DFT results

tetragonal Ba2 Ca1 Sb2 Sc1 (P-4m2, #115) by PET-MAD-S 1.6 (machine-learned potential) → wavenumber of the lowest-lying optical phonon at the Brillouin zone centre (negative if imaginary) 59.68 cm-1
InGa2P3 (I-4m2), at 4 GPa by DFT (r2SCAN) → wavenumber of the lowest-lying optical phonon at the Brillouin zone centre (negative if imaginary) 72.90 cm-1, lattice thermal conductivity (κ$_{xx}$ + κ$_{yy}$ + κ$_{zz}$)/3 at room temperature 53.82 W/(m·K), κ$_{L}$ perpendicular to c at room temperature 60.93 W/(m·K), average lattice thermal conductivity of the isotopically pure crystal at room temperature 56.65 W/(m·K)
B-type Sc$_{2}$O$_{3}$ (C2/m, #12), +1.5% axial strain in the [001] direction by DFT (PBEsol) → wavenumber of the lowest-lying optical phonon at the Brillouin zone centre (negative if imaginary) 112.2 cm-1, mean high-frequency relative permittivity 5.067, static refractive index n(0) averaged over directions 2.251; vs experiment: unstrained Sc2O3 (Ia-3): electronic permittivity = 3.96 (square of refractive index), refractive index = 1.96 (polycrystal, at 1060 nm)
monoclinic Cd1 S1 Se1 Zn1 (Cm, #8) by r²SCAN+D3(BJ)-ATM → wavenumber of the lowest-lying optical phonon at the Brillouin zone centre (negative if imaginary) 39.97 cm-1, mean high-frequency relative permittivity 5.877, static refractive index n(0) averaged over directions 2.424